DFT results

C14H14ClNO6 in P-1 | r2SCAN | r2SCAN gap without the coupling 3.06 eV
Ga₂Pt₂NiMnTi₂ in P4̄m2 | r2SCAN | quadrupole coupling size (Mn) 7.65 MHz | highest NQR line (Mn) 2.29 MHz | field gradient Vzz (Ni) -1.15 ×10²¹ V/m² | field gradient's asymmetry (Ni) 0.34 | quadrupole coupling size (Ni) 4.49 MHz | highest NQR line (Ni) 2.29 MHz
zincblende zinc sulphide, complex of a Na substitutional on Zn and an Al substitutional on Zn | HSE06 (remark: shallow levels aren't counted) | only stable charge 0 e
ordered Mg₀.₂Cd₀.₈Se(100) surface in I4̄, film 19.1 angstroms in thickness | PET-OMat-S (machine-learned potential) | surface energy 0.54 J/m²
Np₃YCs₄S₈ in R3̄m | r²SCAN+rVV10 | energy above hull 0.0 meV/atom | cohesive energy 4.92 eV/atom | density 5.50 g/cm³ | formation energy with spin-orbit coupling -1.950 eV/atom
Cu₁₂Sb₄S₁₃ tetrahedrite | optB86b-vdW | volume 18.9 Å³ per atom; vs experiment: volume 19.00 Å³/atom (295 K, diffraction)
Pt₂MgBaSi₂ in P3̄m1 | HSE06 | calculated band gap 0.00 eV
Sn₃TiSSe₇ in P3m1 | PET-OMat-S+D3(BJ) (machine-learned potential) | elastic constant C44 9.18 GPa | Poisson's ratio (Hill average) 0.269